Computed values

Compound, Symmetry, System, Theory, Remark, Result, measured
tetragonal Mg₃Au₂In, #123, -, r2SCAN, -, E_form -0.46 eV per atom, -
orthorhombic CsBeF₃, #62, CB electrons, r2SCAN + spin-orbit coupling, -, maximum S²σ/τ at 300 K 3.0 ×10¹⁰ W/(m K² s); maximum S²σ/τ at 600 K 8.8 ×10¹⁰ W/(m K² s); maximum S²σ/τ at 900 K 16 ×10¹⁰ W/(m K² s), -
orthorhombic Sr₂MgSbAs, #36, absolute temperature 300 K, r2SCAN+rVV10, -, heat-carrier mean free path (median) 28 nm; median vg of heat-carrying phonons 1.9 km s⁻¹; median τph (heat carriers) 13 ps, -
Al6P3AsSb2, P3m1, -, PBEsol, -, E_form -0.33 eV per atom, -
orthorhombic Ti₂V₃O₁₀, #31, -, "r2SCAN+U, with HSE06's ε∞", -, ε(0) 104.4, -
orthorhombic Au₂BiSb, #59, -, r2SCAN+rVV10, -, Bi-site Vzz 6.54 ×10²¹ V/m²; Bi-site field-gradient asymmetry parameter 0.46; unsigned quadrupole coupling constant (QCC) of Bi 66.8 MHz; maximum bismuth nuclear quadrupole resonance (NQR) frequency 10.9 MHz; Sb-site Vzz -3.21 ×10²¹ V/m²; Sb-site field-gradient asymmetry parameter 0.03, -
La4Pd3Ge, Pmm2, -, r2SCAN, "metallic, and in good metals electrons carry most of the heat", ratio of bulk modulus to shear modulus 3.67; longitudinal speed of sound 3.52 km s⁻¹; S-wave velocity VS 1.57 km s⁻¹; mean sound speed 1.78 km s⁻¹; Debye temperature (ΘD) 178 K; lower limit of lattice thermal conductivity 0.42 W/(m·K), -
orthorhombic ordered Mg₀.₂₅Zn₀.₇₅O, #31, "XPS Mg 2p signal, reference: magnesium, in space group 194", r2SCAN, -, binding energy with respect to the top of the valence band 47.88 eV; core-level ΔEb -1.62 eV; initial-state contribution to the core-level shift -3.75 eV; final-state contribution to the core-level shift 2.14 eV, -
(TaₓV₁₋ₓ)₂O₅ (x = 0.125), #15, chemically disordered alloy, r2SCAN, -, mean atomic volume 10.5 Å³ per atom, -
orthorhombic Ba₃Zn₉In₂, #71, -, r2SCAN, -, ε1 at 633 nm -6.8; imaginary part of the relative permittivity at 633 nm 24, -
Ta7MoSi4, C2, middle pair, HSE06, -, DOS near EF (about ±0.4 eV) 0.451 states/eV per atom, -
hexagonal Hf₄AlC₂Se, #187, -, rSCAN, doubtful: it includes the strain energy of another functional's geometry, E_form -1.07 eV per atom, -
cubic TlBa₂SbO₆, #225, -, r2SCAN, -, ratio of bulk modulus to shear modulus 2.03; longitudinal speed of sound 5.35 km s⁻¹; S-wave velocity VS 2.92 km s⁻¹; mean sound speed 3.26 km s⁻¹; Debye temperature (ΘD) 394 K; lower limit of lattice thermal conductivity 1.0 W/(m·K), -
SrPdF4, I4/mcm, electrons, HSE06 + spin-orbit coupling, -, absolute Seebeck coefficient S(T = 300 K) at doping level N = 1e+18 cm⁻³ -647 μV/K; absolute Seebeck coefficient S(T = 300 K) at doping level N = 1e+19 cm⁻³ -449 μV/K; absolute Seebeck coefficient S(T = 300 K) at doping level N = 1e+20 cm⁻³ -257 μV/K; absolute Seebeck coefficient S(T = 300 K) at doping level N = 1e+21 cm⁻³ -102 μV/K, -
LaCuOTe, P4/nmm, "(101) surface, ending in La over CuO", r2SCAN, -, Δz of surface La (positive away from the slab center) -0.27 Å, -
Cs4NaAu3, Pmm2, -, HSE06, -, calculated bandgap energy 0.00 eV, -
tetragonal Y₂Rh₅InB₂, #127, -, r2SCAN, -, B-site Vzz -0.42 ×10²¹ V/m²; B-site field-gradient asymmetry parameter 0.81; unsigned quadrupole coupling constant (QCC) of B 0.416 MHz; maximum boron nuclear quadrupole resonance (NQR) frequency 0.230 MHz, -
monoclinic Ag₅Al₄, #12, -, r2SCAN, -, mean atomic volume 16.4 Å³ per atom, -
monoclinic Hf₂VNi₂Pd₂As₄, #6, -, r2SCAN, -, Pd 4d orbital occupancy per atom 9.2; occupied Pd 4d band centre relative to EF -3.73 eV; As 4s orbital occupancy per atom 1.6; occupied As 4s band centre relative to EF -12.10 eV; As 4p orbital occupancy per atom 3.8; occupied As 4p band centre relative to EF -4.29 eV, -
orthorhombic Ba₂PtRhN₂, #47, -, r2SCAN, -, Ba 5d projected DOS at the Fermi level (states/eV per Ba atom) 0.19; Pt 5d projected DOS at the Fermi level (states/eV per Pt atom) 0.33; Rh 4d projected DOS at the Fermi level (states/eV per Rh atom) 0.48; N 2p projected DOS at the Fermi level (states/eV per N atom) 0.29, -
Sr2Ag3Ga5, P-4m2, -, r2SCAN, -, E_form -0.34 eV per atom, -
rhombohedral ordered AlAs₀.₅Sb₀.₅, #166, -, LDA, -, DOS near EF (about ±0.4 eV) 0.360 states/eV per atom, -
hexagonal NbRh₃, #194, -, r2SCAN, -, ε1 at 633 nm 23; imaginary part of the relative permittivity at 633 nm 33, -
orthorhombic CaGe, #63, +1.5% (001) biaxial strain, PBEsol, -, DOS near EF (about ±0.2 eV) 0.468 states/eV per atom; strain energy per atom 3.625 meV atom⁻¹; mean in-plane stress σ∥ (positive = tensile) 1.523 GPa, -
monoclinic GeS₂, #14, -, r2SCAN+D3(BJ), -, E_form -0.47 eV per atom, "GeS2 (phase not stated): formation enthalpy = -125.4 kJ/mol, or -0.4332 eV/atom (298 K)"
chalcopyrite CuGaTe₂, -, +3% axial strain along [100] at fixed cross-section, HSE06, -, calculated Eg^dir 1.179 eV; hole effective mass (harmonic mean over directions) 0.206 m0; strain energy per atom 5.652 meV atom⁻¹; σ_uniaxial (tensile > 0) 2.139 GPa, "CuGaTe2 (I-42d): hole mass = 0.65 m_e (powder, doped, 300 K, density-of-states mass from measured Seebeck and Hall data); unstrained CuGaTe2 (chalcopyrite, I-42d): band gap = 1.23 eV"
rhombohedral NaSc₂HfO₂N₂, #166, -, r2SCAN+rVV10, -, polarization contrast in reflectance at 633 nm 28 points, -
LiMgAs, F-43m, -, evGW0 from r2SCAN, -, minimum vertical QP gap in eigenvalue-only self-consistent GW with fixed W (evGW0) 3.18 eV, -
rhombohedral ordered Cs₀.₅Na₀.₅Au, #166, -, r2SCAN+rVV10, -, density 7.17 g/cm³; cohesion energy 2.63 eV per atom; total DOS at the Fermi energy 0.073 per eV per atom, -
CdₓSr₁₋ₓS (x = 0.938), #186, chemically disordered alloy, r2SCAN+rVV10, -, ΔE_mix 17.0 meV atom⁻¹; regular-solution interaction parameter 0.582 eV per shared site; density 4.65 g/cm³; volume in excess of the Vegard's law prediction -0.2 %, -
orthorhombic Cd₂HgTe₃, #36, "(1 1 0) surface plane, thickness t = 13.8 Å", HSE06, -, calculated Eg^dir 1.746 eV, -
triclinic Sr₃Ga₄O₉, #2, C interstitial, "the study of a defect (r2SCAN, against HSE06's band edges)", -, "formation energy of the defect with the Fermi level at mid-gap, under growth conditions that favour it 2.02 eV; interstitial E_f at EF = Eg/2 (elemental chemical potential) 2.02 eV", -